First-principles data

Q: What does r2SCAN+U give for cubic YCrF6 (No. 225)?
A: The Curie–Weiss temperature is -5.7 K.

Q: What does DFT-r2SCAN give for cubic TiMnPtAl (No. 216)?
A: The distance to the convex hull is 44 meV per atom, the cohesive energy is 5.00 eV per atom, the density is 9.92 g/cc and the ΔEf with SOC is -0.708 eV per atom.

Q: What does r2SCAN+U give for rhombohedral NiTe6O13 (No. 148)?
A: The ⟨V_Bader⟩(Ni) is 9.4 Å3, the ⟨V_Bader⟩(Te) is 16.4 Å3 and the ⟨V_Bader⟩(O) is 13.6 Å3.

Task: estimate the HSE06 with spin-orbit coupling result for trigonal Bi2Sb4Te9 (No. 164).
Answer: Eg (HSE06+SOC) 0.15 eV, signed inversion gap at the HSE06 level (positive if normal, negative if inverted) -0.35 eV and topological bandgap Eg,topo (HSE06) 0.15 eV

Task: estimate the DFT-r2SCAN result for rhombohedral Na2SrGeS4 (No. 161).
Answer: electron density-of-states effective mass 1.2 m0, 300 K effective density of conduction-band states NC 3.5e+19 cm⁻³, splitting between the lowest and second-lowest conduction bands 0.07 eV, hole eff. mass 4.3 m0, hole DOS effective mass 3.5 m0 and valence-band effective DOS at 300 K 1.6e+20 cm⁻³

Q: What does DFT-PBEsol give for the (110) surface of orthorhombic V2FeGa (No. 40) (film 7.5 angstroms in thickness)?
A: The vacuum work function is 4.42 eV.

Task: estimate the HSEsol result for monoclinic LaAuAl (No. 12).
Answer: Debye temperature from elastic constants 193.2 K

Task: estimate the AFQMC on the volume (with the RPA's size correction) result for diamond cubic Si (No. 227).
Answer: auxiliary-field QMC bulk modulus B 99.6 GPa, V0 (AFQMC) 20.05 A^3/atom and relative AFQMC correction to the equilibrium volume -0.6 %
In experiments on it, the bulk modulus is 99 GPa (experimental reference value) and the volume is 20.02 Å³/atom (298 K, diffraction).

Q: What does DFT-r2SCAN give for monoclinic Y2WCrC3 (No. 8)?
A: The elastic tensor component C11 is 294 GPa, the elastic tensor component C12 is 101 GPa, the elastic tensor component C13 is 108 GPa, the elastic tensor component C22 is 208 GPa, the elastic tensor component C23 is 88.6 GPa and the elastic tensor component C33 is 285 GPa.

Q: What does DFT-r2SCAN give for trigonal CrTiSi3C5 (No. 156)?
A: The frequency of the lowest Γ-point optical mode (negative values denote imaginary frequencies) is 88.68 cm⁻¹.

Task: estimate the DFT-HSE06 result for a (100) slab of Rb2NiSb2 (around 7 Å in thickness, indices relative to the ordered structure's axes).
Answer: theoretical Eg (direct) 1.562 eV

Task: estimate the DFT-r2SCAN result for monoclinic Gd3CoNi (No. 12).
Answer: average volume per atom 23.3 A^3/atom
In experiments on Gd3CoNi (C2/m), the volume is 23.03 Å³/atom (296 K, diffraction).

Task: estimate the PET-MAD-S 1.6 (machine-learned potential) result for the (11-20) surface of AlB3N4 (R3m) (6.7 Å film).
Answer: surface energy 1.43 J/m²

Q: What does r2SCAN+U give for monoclinic MnScF5 (No. 15) (remark: elastically unstable)?
A: The elastic tensor component C11 is 160 GPa, the elastic tensor component C12 is 16.0 GPa, the elastic tensor component C13 is 58.7 GPa, the elastic tensor component C22 is 125 GPa, the elastic tensor component C23 is 42.0 GPa and the elastic tensor component C33 is 117 GPa.

Q: What does DFT-r2SCAN give for monoclinic Zr2PdSi2 (No. 12)?
A: The (ρλ)_max (worst transport axis) is 29.5 ×10⁻¹⁶ Ω m².

Task: estimate the r2SCAN+rVV10 result for orthorhombic TlH2SCl (No. 51).
Answer: average volume per atom 22.9 A^3/atom

Q: What does AM05 give for a neutral sulfur vacancy (VS) (site 2 of 6) in trigonal Hg5ZnS6 (No. 156) (pure-element reservoirs, 36-atom supercell) (remark: doubtful: it includes the strain energy of another functional's geometry)?
A: The defect formation energy is 1.92 eV.

Q: What does r2SCAN+rVV10 give for RbTlNbBr6 (C2/c)?
A: The valence-band effective DOS at 300 K is 2.7e+20 cm⁻³, the ΔE to next VB (same spin) is 0.00 eV and the energy offset to the valence-band maximum of the other spin channel is 1.62 eV.

Q: What does DFT-r2SCAN give for hexagonal YMg4Au (No. 189)?
A: The Y-4d N(EF) per eV per Y atom is 1.74 and the Au-5d N(EF) per eV per Au atom is 0.063.

Task: estimate the DFT-HSE06 result for AuNiS2 (R-3m).
Answer: frequency of the lowest Γ-point optical mode (negative values denote imaginary frequencies) 84.23 cm⁻¹

Q: What does DFT-r2SCAN give for tetragonal Y5Ir2Ag (No. 140)?
A: The (ρλ)_max (worst transport axis) is 33.0 ×10⁻¹⁶ Ω m².

Task: estimate the DFT-r2SCAN result for La2Bi4O9 (C2).
Answer: elastic tensor component C44 24.8 GPa, elastic tensor component C55 36.4 GPa, elastic tensor component C66 29.3 GPa, elastic tensor component C15 -14.0 GPa, elastic tensor component C25 -7.4 GPa and elastic tensor component C35 -21.0 GPa

Q: What does r2SCAN+rVV10 give for a film of hexagonal Pd2Si (10-10) on cubic TaC (100)?
A: The minimum distance across the interface d_min is 2.00 Å and the contact potential difference is 1.06 eV.

Task: estimate the DFT-r2SCAN result for hexagonal MgRhZn6 (No. 191).
Answer: L* 84, CIELAB a* (+ red, − green) 0.00, colour coordinate b* 0.00 and CIELAB chroma C* 0.00